According to r²SCAN+rVV10, BeB10C4 (C2) has a bulk elastic modulus of 231 GPa.
According to r2SCAN meta-GGA, ZrReSi2 (Pbam) has an electronic density of states at the Fermi level N(E$_{F}$) of 0.51 per eV per atom.
Experimentally, unstrained Bi2Se2Te (R-3m) has a volume of 29.43 Å³/atom (diffraction). According to rev-vdW-DF2, skippenite (Bi2Se2Te) (R-3m) (+3.6% uniaxial strain along [0001]) has a volume per atom of 31 A^3/atom.
At the r²SCAN+rVV10 level, K$_{3}$As$_{2}$Br$_{6}$Cl$_{3}$ (P$\bar{3}$m1, no. 164) shows a computed E$_{g}$ (direct) of 2.15 eV.